With DFT-r2SCAN, we obtain for Ce$_3$La$_2$P$_4$Te [R$\bar{3}$m, #166] a density ρ of 5.61 g/cc, a decomposition energy (negative if stable) of 5 meV/atom, a cohesion energy of 5.38 eV/atom and a density of states at the Fermi energy of 0.50 per eV per atom.
With DFT-PBEsol, we obtain for rock-salt LaTe [Fm-3m] an incompressibility of 62 GPa. In the lab, it shows a bulk modulus of 60.6 GPa.
With DFT-PBEsol, we obtain for the (110) surface plane of CsCl-type InRh [Pm$\bar{3}$m, #221] (9.0-Å-thick slab) a surface energy σ of 1.3 J m-2.
Calculations on YCu [R-3m] with DFT-PBEsol yield a density of states N(E) averaged over approximately E$_F$ ± 0.4 eV of 0.701 states/eV per atom, an isotropic shear modulus μ (Hill approximation) of 38.94 GPa, an E$_{Hill}$ of 100.1 GPa, a C$_{11}$ of 130.7 GPa, a C$_{12}$ of 52.85 GPa and a C$_{13}$ of 50.44 GPa.